rhombohedral molybdenum(IV) sulfide, +3% strain along [11-20], no Poisson relaxation | GFN1-xTB (tight binding) (remark: doubtful: it relaxed to a cell whose proportions differ from the given one's by over 8%) | frequency of the lowest Γ-point optical mode (negative values denote imaginary frequencies): 228.9 cm-1
α-BaAl2Ge2 (100), a half-occupied layer of Ba termination above Ge | DFT (r2SCAN) | vacuum work function: 2.49 eV
TaRuP (Pnma) | DFT (r2SCAN) | average on-site force constant of Ta: 193 N/m | average on-site force constant of Ru: 256 N/m | average on-site force constant of P: 237 N/m
Fe4Al3B2 (P4/mmm) | DFT (r2SCAN) | maximum local spin magnetic moment μ_spin within a sphere: 1.51 μB | energy of the most stable non-altermagnetic spin configuration with respect to the most stable altermagnetic one: -107 meV per magnetic atom
Li2Pt(IO3)6 (P3), Mg_Li, site at 0 0 0, multiplicity 1, Wyckoff letter a | r2SCAN with HSE06 band edges | (+1/0) thermodynamic transition level above the valence band edge: 2.31 eV | (+1/0) thermodynamic transition level below the conduction band edge: 1.23 eV
monoclinic germanium oxide | r2SCAN shifted to the HSE06 gap | long-wavelength limit of the optical refractive index n_∞: 1.93 | optical dielectric constant: 3.74 | n(589 nm): 1.96 | optical anisotropy Δn in the long-wavelength limit: 0.050 | birefringence Δn at 589 nm: 0.048 | Abbe's number: 49; vs expt.: GeO2 (P42/mnm): electronic permittivity 4.4 (along c); GeO2 (hexagonal, P3121): size of the birefringence 0.04; GeO2 (quartz, P3121): refractive index 1.735
GaAsSSe3 (P1), at the lattice parameters of InAsSSe3 | DFT (r2SCAN) | computed direct band gap: 1.669 eV
AgCu2IrCl8 (P-1) | r2SCAN+U | mean atomic volume: 22.7 Å3/atom
ZnP2 (Pna21), on the lattice of HgP2 | DFT (r2SCAN) | computed direct band gap: 2.002 eV; vs expt.: unstrained ZnP2 (P43212): smallest direct gap 2.46 eV (at an unstated temperature)
Mo3Co2Si3 (Cmcm) | DFT (r2SCAN) | largest site-resolved magnetic moment: 0.66 μB | saturation magnetization: 0.16 T | abs(P(E_F)): 44 % | energy of the lowest non-ferromagnetic order relative to the ferromagnetic state: 12 meV per magnetic atom
Janus SnSeS (P3m1), N_S | r2SCAN+rVV10 with HSE06 band edges | ZPL for capture of a valence-band hole (initial charge state -1): 0.91 eV | Franck–Condon relaxation energy on hole trapping by the -1 charge state: 0.48 eV | mean energy of the phonons coupled to hole capture by a centre of charge -1: 18 meV | Huang–Rhys factor S (lower bound, hole capture, q = -1): 26.5 | classical barrier for nonradiative hole capture in charge state -1: 0.10 eV | emission peak energy for radiative hole capture in charge state -1: 0.43 eV
SnSb2Te4 (R-3m) | r2SCAN+rVV10 | band gap pressure coefficient: -151 meV/GPa | computed ∂E_g/∂(ln V): 4.84 eV | computed hydrostatic deformation potential of the lowest direct gap (dE/d ln V): 4.55 eV | bulk modulus of elasticity: 32.0 GPa; vs expt.: bulk modulus 31.6 GPa (300 K, high-pressure powder XRD)
zircon-type ScVO4 (I41/amd), Cl on O's site | r2SCAN with HSE06 band edges (remark: further charges may be stable) | free-to-bound emission linewidth at 300 K (hole capture in charge state 0): 0.70 eV
Nb4CuAl (I422) | SevenNet-0 (machine-learned potential) | frequency of the lowest Γ-point optical mode (negative values denote imaginary frequencies): 66.32 cm-1
Tl2VF4 (I4/mmm) | r2SCAN+U | energy above the hull (EAH): 31 meV/atom | ρ: 7.42 g/cm³ | spin-orbit-corrected formation energy per atom: -2.340 eV per atom
Y2Pt (Pnma) | DFT (r2SCAN) | interband ε_2 averaged over 800–2500 nm: 26